Crystal, Space group, System, Functional, Remark, Result, lab value
PbSnTe₂, "R3m, No. 160", "uniaxial ε_[11̄00] = +2.4%, ε⊥ = 0", PBEsol, -, lowest optical phonon at the zone centre (negative if imaginary) 48.25 cm⁻¹, -
Zr₄TiTe₈, "C2/m, No. 12", -, r2SCAN+rVV10, -, nearest neighbours (Ti–Te) 2.81 Å; nearest neighbours (Zr–Te) 2.87 Å, -
La₃RuGa, "Pnma, No. 62", -, r2SCAN, -, nearest neighbours (La–Ru) 2.47 Å; nearest neighbours (Ru–Ga) 2.81 Å, -
interface between ScAl₃ and GaAs(001), -, -, r2SCAN, -, interface energy 0.41 J/m², -
β-GaO(OH), -, electrons as charge carriers, r2SCAN + spin-orbit coupling, -, highest power factor over relaxation time (300 K) 2.3 ×10¹⁰ W/(m K² s); highest power factor over relaxation time (600 K) 6.4 ×10¹⁰ W/(m K² s); highest power factor over relaxation time (900 K) 12 ×10¹⁰ W/(m K² s), -
Cd₅Ga₂Se₈, "I4̄m2, No. 119", -, r2SCAN+rVV10, -, theoretical least direct gap 1.28 eV, -
Rh₂Co₈Ni, "C2/m, No. 12", -, r2SCAN, -, formation energy 0.00 eV per atom, -
GaAs0.875Sb0.125/Al0.6875Ga0.3125As on GaAs(001), -, -, HSE06 + spin-orbit coupling, -, electron barrier from the first layer into the second 0.285 eV; hole barrier from the first layer into the second 0.612 eV; theoretical first layer's gap 1.06 eV; theoretical second layer's gap 1.95 eV, -
PbGe2S2Se, Cmc21, on the lattice of PbSn2S2Se, HSE06, -, theoretical band gap 1.78 eV, -
C₄H₄N₂OS, "P2₁/c, No. 14", -, r2SCAN+rVV10, -, electron density of states mass 2.2 m_e; effective density of conduction states at 300 K 8.3e+19 per cm³; distance to the next conduction band 0.00 eV; hole mass 14 m_e; hole density of states mass 12 m_e; effective density of valence states at 300 K 9.9e+20 per cm³, -
Tb₃ONSe₂, "C2/m, No. 12", "Tb-site vanadium, 4i site at (0.39, 0, 0.06), under the growth conditions most favorable for the defect", r2SCAN with HSE06 band edges, further charges may be stable, formation energy with Fermi level at valence band top (charge 0) 2.70 eV, -
AgZn₂WO₆, "P1, No. 1", -, r2SCAN, -, elastic constant (C44) 36.1 GPa; elastic constant (C55) 62.6 GPa; elastic constant (C66) 48.8 GPa; elastic constant (C14) -9.6 GPa; elastic constant (C15) -56.7 GPa; elastic constant (C16) -12.3 GPa, -
TaNbPd₆, "Pmm2, No. 25", -, r2SCAN, -, absorption of a small sphere in water (400 to 700 nm) 8.4 μm²/μm³; absorption of a small sphere in water (700 to 1350 nm) 3.5 μm²/μm³, -
Na₂Ge₃P₃, "C2/m, No. 12", at T = 300 K, r2SCAN, -, lattice thermal conductivity 1.6 W/(m K); isotopically pure lattice thermal conductivity 1.6 W/(m K); lattice thermal conductivity in 100 nm grains 1.3 W/(m K); lattice thermal diffusivity 0.97 mm²/s; isochoric heat capacity 1.67 MJ/(m³ K); heat capacity weighted anharmonic linewidth percent of frequency 3.5, -
thortveitite (Sc₂Si₂O₇), "C2/m, No. 12", -1.2% equibiaxial strain in (001), r2SCAN, -, "energy relative to the unstrained cell 2.645 meV/atom; mean in-plane stress, positive in tension -3.094 GPa", -
interface between In(101) and LiTaO₃(101̄0), -, -, r2SCAN+rVV10 with HSE06 band edges, -, electron barrier 1.16 eV, -
"amorphous Ge–In–Sn–Zn–O (11 at.% Ge, 10.6 at.% In, 10.6 at.% Sn, 4.4 at.% Zn and 63.4 at.% O)", -, -, r2SCAN+rVV10, a learned potential made the glass, density 5.89 g/cm³, -
ScNi₂Sn₃, "I4/mmm, No. 139", -, r2SCAN, -, states at the Fermi level per eV per atom of its element (Sc 3d) 0.85; states at the Fermi level per eV per atom of its element (Ni 3d) 0.46; states at the Fermi level per eV per atom of its element (Sn 5s) 0.043; states at the Fermi level per eV per atom of its element (Sn 5p) 0.27, -
WSnS₂Se₂, "R3m, No. 160", at p = 3 GPa, rev-vdW-DF2, -, density of states within about 0.2 eV of the Fermi level 0.321 states/eV per atom, -
FeB, "Cmcm, No. 63", +6.75% [100]/[001] shear strain, BEEF-vdW, -, density of states within about 0.2 eV of the Fermi level 0.714 states/eV per atom; mean Fermi velocity 3.009 10⁵ m/s; spin polarisation near the Fermi level -45.70 %; largest spin moment on one atom 1.600 μB; energy relative to the unstrained cell 23.80 meV/atom; shear stress 13.97 GPa, "unstrained FeB (Pnma): ordered moment = 1.1 μB (for Fe, 4 K, magnetisation)"
SbAsTe₃, "Pnma, No. 62", "2D form, 2-layer stack", r2SCAN+D3(BJ), -, cleavage energy 0.39 J/m², -
BaSrTa₂O₇, "Immm, No. 71", -, r2SCAN, -, electron mass (along b) 0.33 m_e; electron mass (along a) 0.34 m_e, -
Pt₂Cu₅Ge, "Pbam, No. 55", -, r2SCAN, -, states at Fermi level with spin-orbit coupling 0.36 per eV per atom, -
Li₃PdGa₂Al₃, "P6̄2m, No. 189", -, PBEsol, -, lowest optical phonon at the zone centre (negative if imaginary) 69.26 cm⁻¹, -